DFT results

* rocksalt TaC: DFT (PBE) mean linear thermal expansion coefficient at 300 K 5.973 10⁻⁶/K, mean Grüneisen parameter at 300 K 2.103, heat capacity at constant pressure at 300 K 38.04 J/(mol K), entropy at 298.15 K 43.24 J/(mol K); vs observed: linear thermal expansion coefficient = 6.3 10⁻⁶/K (fcc), heat capacity = 36.76 J/(mol K) (rock salt (B1), 298 K), standard entropy = 42.4 J/(mol K) (B1, 298 K)
* rock-salt ScS [Fm-3m], at 7.5 GPa: PET-OMAD-S (machine-learned potential) mean linear thermal expansion coefficient at 300 K 8.927 10⁻⁶/K, mean Grüneisen parameter at 300 K 1.637, heat capacity at constant pressure at 300 K 43.78 J/(mol K), entropy at 298.15 K 45.88 J/(mol K)
* Cs3RbCu3Cd5Sb15 [R3, #146], element: Cs: a learned potential, harmonic, on a structure that the potential relaxed and DFT didn't ratio of the lowest phonon gap's upper edge to its lower (1 if there is no gap) by a learned potential 1, zero-point energy by a learned potential 19.7 meV per atom, vibrational entropy at 298 K by a learned potential 1242 J/(mol K), mean frequency of Cs's vibrations by a learned potential 45 cm⁻¹, root-mean-square displacement of Cs along one axis at 298 K by a learned potential 0.184 Å
* CaPtP [P63/mmc]: a learned potential, harmonic, at constant volume, on a structure that the potential relaxed and DFT didn't harmonic heat capacity at 298 K by a learned potential 69.3 J/(mol K)
* CaZrN2 [R-3m, #166]: PET-OMAD, quasi-harmonic to first order, at constant pressure (on a structure that the potential relaxed and DFT didn't) heat capacity at constant pressure at 300 K by a learned potential 80.8 J/(mol K)
* CaZn2Si2 [I4/mmm, #139]: PBEsol, quasi-harmonic to first order, at constant pressure, with the electrons' part, if any heat capacity at constant pressure at 300 K by PBEsol 118.0 J/(mol K)
* MgO, under an applied pressure of 3 GPa: PET-OMAD-S (machine-learned potential) mean linear thermal expansion coefficient at 300 K 8.942 10⁻⁶/K, mean Grüneisen parameter at 300 K 1.394, heat capacity at constant pressure at 300 K 37.20 J/(mol K), entropy at 298.15 K 26.76 J/(mol K); vs observed: MgO (Fm-3m) at ambient pressure: linear thermal expansion coefficient = 10.8 10⁻⁶/K (295 K, compiled room-temperature measurements), Grüneisen parameter = 1.55, heat capacity = 37.4 J/(mol K) (300 K, handbook value), standard entropy = 6.4 cal/(mol K) (298 K, low-temperature heat capacity)
* sulvanite Cu3NbTe4: PET-OMAD-S (machine-learned potential) lowest optical phonon at the zone centre (negative if imaginary) 50.22 cm⁻¹, mean linear thermal expansion coefficient at 300 K 12.84 10⁻⁶/K, mean Grüneisen parameter at 300 K 0.832, heat capacity at constant pressure at 300 K 192.96 J/(mol K), entropy at 298.15 K 320.16 J/(mol K)
* In2AlP2As [I-4m2, #119]: DFT (PBEsol) lowest optical phonon at the zone centre (negative if imaginary) 55.33 cm⁻¹, mean linear thermal expansion coefficient at 300 K 4.146 10⁻⁶/K, mean Grüneisen parameter at 300 K 0.561, heat capacity at constant pressure at 300 K 135.06 J/(mol K), entropy at 298.15 K 185.34 J/(mol K)
* KBaRuH7 [P-42_1m, #113]: r²SCAN, harmonic ratio of the lowest phonon gap's upper edge to its lower (1 if there is no gap) by r2SCAN 1.39, zero-point energy by r2SCAN 141.2 meV per atom, vibrational entropy at 298 K by r2SCAN 166 J/(mol K), harmonic heat capacity at 298 K by r2SCAN 128 J/(mol K)
* Mg2InNbO6 [R3]: a learned potential, harmonic, on a structure that the potential relaxed and DFT didn't ratio of the lowest phonon gap's upper edge to its lower (1 if there is no gap) by a learned potential 1.08, zero-point energy by a learned potential 70.8 meV per atom, vibrational entropy at 298 K by a learned potential 168 J/(mol K)
* cubic BaF2 [Fm-3m], at 8 GPa: DFT (PBEsol) lowest optical phonon at the zone centre (negative if imaginary) 235.0 cm⁻¹, mean linear thermal expansion coefficient at 300 K 9.344 10⁻⁶/K, mean Grüneisen parameter at 300 K 1.284, heat capacity at constant pressure at 300 K 68.49 J/(mol K), entropy at 298.15 K 85.17 J/(mol K); vs observed: BaF2 (Fm-3m) at ambient pressure: heat capacity = 70.5 J/(mol K); BaF2 (cubic, Fm-3m) at ambient pressure: standard entropy = 96 J/(mol K); BaF2 (fluorite, Fm-3m) at ambient pressure: Grüneisen parameter = 1.797 (298 K)
* Hg2InGa3Te8 [P-4, #81]: a learned potential, harmonic, on a structure that the potential relaxed and DFT didn't ratio of the lowest phonon gap's upper edge to its lower (1 if there is no gap) by a learned potential 1.05, zero-point energy by a learned potential 21.4 meV per atom, vibrational entropy at 298 K by a learned potential 626 J/(mol K)
* Ru2P [Fm-3m]: PET-OMAD-S (machine-learned potential) lowest optical phonon at the zone centre (negative if imaginary) 191.4 cm⁻¹, mean linear thermal expansion coefficient at 300 K 7.422 10⁻⁶/K, mean Grüneisen parameter at 300 K 1.887, heat capacity at constant pressure at 300 K 67.53 J/(mol K), entropy at 298.15 K 80.31 J/(mol K)
* LiYPd2Bi2 [P6_3/mmc, #194]: a learned potential, harmonic, at constant volume, on a structure that the potential relaxed and DFT didn't harmonic heat capacity at 298 K by a learned potential 143.4 J/(mol K)
* NaLuPd6O8 [Pm-3, #200]: PBEsol, quasi-harmonic to first order, at constant pressure, with the electrons' part, if any heat capacity at constant pressure at 300 K by PBEsol 325 J/(mol K)